Simulation summary

Task: estimate the r2SCAN+rVV10 result for Be2 Cu1 Ga1 Se4 (space group I4̄2m).
Answer: elastic shear modulus 42 GPa and E-modulus 107 GPa

Task: estimate the r2SCAN meta-GGA result for N2 O1 Zr2 (space group P1).
Answer: elastic shear modulus 99.3 GPa, E-modulus 258 GPa, Poisson's ratio ν 0.30, mass density 5.76 g/cm^3, hydrostatic bulk modulus 212 GPa and universal anisotropy index (5G_V/G_R + K_V/K_R − 6) 0.03

Task: estimate the r2SCAN meta-GGA result for Ga3 N4 Zn2 (space group Pbam).
Answer: elastic shear modulus 65 GPa and E-modulus 172 GPa

When C2 Hf1 Ta1 (alloy, Fm-3m) is measured, the Young's modulus is 559.3 GPa.
Task: estimate the r2SCAN meta-GGA result for C2 Hf1 Ta1 (space group I4₁/amd).
Answer: elastic shear modulus 220 GPa and E-modulus 528 GPa

Q: What does r2SCAN meta-GGA give for Ga8 Ir1 Sc2 (space group P4/mmm)?
A: The elastic shear modulus is 43.0 GPa, the E-modulus is 112 GPa, the Poisson's ratio ν is 0.31, the mass density is 7.47 g/cm^3, the hydrostatic bulk modulus is 96.1 GPa and the universal anisotropy index (5G_V/G_R + K_V/K_R − 6) is 0.41.

Task: estimate the r2SCAN meta-GGA result for Ta5W (space group Cmmm).
Answer: elastic shear modulus 68.4 GPa, E-modulus 186 GPa, Poisson's ratio ν 0.36, mass density 17.1 g/cm^3, hydrostatic bulk modulus 217 GPa and universal anisotropy index (5G_V/G_R + K_V/K_R − 6) 0.04

Task: estimate the r2SCAN meta-GGA result for Ge3 La1 Zr1 (space group P6₃/mmc).
Answer: elastic shear modulus 60.2 GPa, E-modulus 149 GPa, Poisson's ratio ν 0.24, mass density 6.67 g/cm^3, hydrostatic bulk modulus 93.5 GPa and universal anisotropy index (5G_V/G_R + K_V/K_R − 6) 0.06

Q: What does r2SCAN meta-GGA give for O19 Os4 Sr7 (space group C2/m)?
A: The elastic shear modulus is 53.8 GPa, the E-modulus is 139 GPa, the Poisson's ratio ν is 0.30, the mass density is 7.14 g/cm^3 and the hydrostatic bulk modulus is 113 GPa.